Calculated properties

Formula, Symmetry, Case, Functional, Remark, Result, lab value
Ag1 Br1 H3 N1, P21/m, "(010) face, t_film = 14.8 Å", r²SCAN+D3(BJ)-ATM, -, surface energy per unit area 0.20 J/m², -
Cu1 Gd1 O2, R-3m, -, r2SCAN, -, energy separation to the next valence band of the same spin 0.00 eV, -
MgPd5Cu2, I4/mmm, -, r2SCAN, -, resistivity–mean free path product along the worst axis 11.8 ×10⁻¹⁶ Ω m², -
Br6 Pd1 Se2, P-1, -, HSE06, -, calculated minimum vertical gap between the valence and conduction bands 2.35 eV; calculated electronic band gap Eg with SOC included 2.23 eV, -
Ag4 Zn1, Immm, -, r2SCAN, -, average Bader volume of Ag 17.3 Å^3; average Bader volume of Zn 13.9 Å^3, -
Zr2VAg, P4/mmm, -, r2SCAN, -, plasma energy ħω_p 3.22 eV; root-mean-square Fermi velocity 3.13 ×10⁵ m/s; ρ0 × λ 15.7 ×10⁻¹⁶ Ω m²; lowest Drude plasma frequency 2.48 eV; largest intraband plasma frequency 3.53 eV; resistivity–mean free path product along the best axis 12.9 ×10⁻¹⁶ Ω m², -
hexagonal AlN(10-10) on top of orthorhombic Na2PtO2(011), -, -, r²SCAN+rVV10 with HSE06 band edges, -, VBO (AlN − Na2PtO2) 0.201 eV; CBO (AlN − Na2PtO2) 2.66 eV, -
La2 Ru1 Sn4, Amm2, -, r2SCAN, -, N(EF) including spin-orbit coupling 0.70 per eV per atom, -
C2 Cs1 O2, C2/m, uniaxial [010] strain of -1.2%, PBEsol, -, low-frequency dielectric constant 6.5, -
Bi2 O5 Ti1, Cmc21, -, r2SCAN, -, highest lattice vibrational frequency 879 cm-1; frequency of the uppermost LO branch as q → 0 872 cm-1; average phonon wavenumber 306 cm-1; Debye temperature θD from the average phonon frequency 587 K; largest phonon band gap 86 cm-1; vibrational zero-point energy 56.9 meV atom⁻¹, -
"glassy SiN:H (37 at.% Si, 26 at.% N and 37 at.% H, mass density 2.243 g cm⁻³)", -, -, r²SCAN with HSE06's shift, a learned potential made the glass; this method failed a lab check: refractive index, index of refraction at 633 nm 2.206, -
Sn5Ge4Si3, P3m1, "Mn substituting for Si (next to 3 Ge and 1 Sn), 1 in 9", PBEsol+SOC, "doubtful: the moment doesn't fit the electron count, so bands are partly filled on this k-mesh", net spin magnetisation per cell 3.529 Bohr magnetons; max. atomic spin moment ms 3.740 Bohr magnetons; max. abs. orbital moment on a single atom 0.003 Bohr magnetons, -
Ba3 Mn2 O8, R-3m, (0001) face, r2SCAN, -, VBM depth below vacuum 3.01 eV, -
P6/mmm SrAg5(10-10) on I41/a BaMoO4(101), -, -, r²SCAN+rVV10, this method failed a lab check: work of separation, work of separation 0.567 J/m², -
BaCu2O2, I41/amd, -, PBEsol, -, volume 16.1 Å^3/atom, volume 16.48 Å³/atom (diffraction)
Ru1 Y2 Zn1, P4/mmm, "(102) face, terminated by Y over RuZn", r2SCAN, -, displacement of surface yttrium atoms away from the middle of the slab 0.21 angstrom, -
Cd2 Hg1 Mg1 Se4, I-42m, -, LDA, -, min. optical phonon freq. at Γ (imag. as negative) 34.40 cm-1, -
Ba3 F2 N5 Ta2, I4/mmm, -, r2SCAN, -, hyperbolic window width 0.51 eV; absorptive part ε2 of the interband dielectric function averaged from 800 to 2500 nm 0.34, -
Cs5 Cu1 O2 Te1, P4/mmm, -, LDA+U, -, volume 34.4 Å^3/atom, -
Br6 Ga1 Na2 Pu1, R3, -, r²SCAN+rVV10, -, energy above the ground-state hull 70 meV atom⁻¹; E_coh 3.35 eV per atom; calculated density 4.38 g/cm³; formation enthalpy with spin-orbit coupling -1.546 eV per atom, -
TaC(100) contact to monolayer WSe2, -, -, r²SCAN+rVV10 with HSE06 band edges, "this method failed a lab check: a barrier's change between two contacts, against spectra", n-type Schottky barrier height 0.340 eV; p-type Schottky barrier height 1.41 eV, -
Ba1 Ge1 O4 Pb1, P212121, -, r2SCAN, -, C11 91.9 GPa; C12 33.2 GPa; C13 49.7 GPa; C22 58.5 GPa; C23 38.0 GPa; C33 113 GPa, -
Ba2Cd2O2TeS, P3m1, -, r²SCAN+rVV10, -, ab-plane hole mass 0.50 m_e, -
C15 CaAl2, Fd-3m, -, r²SCAN+rVV10, -, unit-cell parameter a 7.966 angstrom, a = 8.02 Å (C15 Laves)